First-principles data

Within SevenNet-l3i5+D3(BJ) (machine-learned potential), MgHg4Zn2S7 in Imm2 is found to have a bulk elastic modulus of 61 GPa.
Within HSE06, TiMoSi2C4 in P3m1 is found to have a bulk elastic modulus of 214 GPa.
Within r2SCAN, Mn4FeGe3 in P-31m is found to have a bulk elastic modulus of 108 GPa.
Y4As3Se in Pm-3m was studied in r2SCAN, where its bulk elastic modulus equals 84 GPa.
Within r2SCAN, Mg2SnSiP4 in I-4 is found to have a bulk elastic modulus of 70 GPa.
Within MACE-MPA-0 (machine-learned potential), Tl2CdSiS4 in I-42m (on the lattice of Tl2CdGeS4) is found to have a bulk elastic modulus of 26 GPa.
Within r2SCAN, Sr2LaMg in P4mm is found to have a bulk elastic modulus of 18 GPa.
Within HSE06, MoRhAg in Imm2 is found to have a bulk elastic modulus of 212 GPa.
Within r2SCAN+U, SrCaV2O6 in Pmc21 is found to have a bulk elastic modulus of 178 GPa.
Within PBEsol, CsRbK2S2 in P4mm is found to have a bulk elastic modulus of 18 GPa.
Within r2SCAN+rVV10, Cs2PtI6 in Fm-3m is found to have a bulk elastic modulus of 14 GPa.
C4H6N7NaO2 in P2_1/c was studied in r2SCAN+rVV10, where its bulk elastic modulus equals 23 GPa.
Within r2SCAN, CuCdAsO4 in Cmcm is found to have a bulk elastic modulus of 119 GPa.
Sr3Ga10TiO20 in C2/m was studied in r2SCAN, where its bulk elastic modulus equals 110 GPa.
VSe4 in C2/c was studied in r2SCAN+rVV10, where its bulk elastic modulus equals 22 GPa.
Within MACE-MPA-0 (machine-learned potential), Hf2TaNbCr8 in P-4m2 is found to have a bulk elastic modulus of 203 GPa.
Within r2SCAN+rVV10, ScRh4In3 in I4/mmm is found to have a bulk elastic modulus of 175 GPa.
CaLuSe2 in R-3m was studied in SevenNet-l3i5 (machine-learned potential), where its bulk elastic modulus equals 60 GPa.
FeSb2O6 in P42/mnm was studied in r2SCAN, where its bulk elastic modulus equals 191 GPa.
Within r2SCAN, Y2Ni2Si in C2/c is found to have a bulk elastic modulus of 105 GPa.
AgNpO4 in P21/c was studied in r2SCAN, where its bulk elastic modulus equals 70 GPa.
Mn3Pd12Ga in P4/mmm was studied in r2SCAN, where its bulk elastic modulus equals 165 GPa.
Within r2SCAN, AgPtO2 in P2/m is found to have a bulk elastic modulus of 141 GPa.
Within HSE06, AlB2-type CrB2 in P6/mmm is found to have a bulk elastic modulus of 231 GPa. When it is measured, the bulk modulus is 240.2 GPa (single crystal, 300 K, rectangular parallelepiped resonance).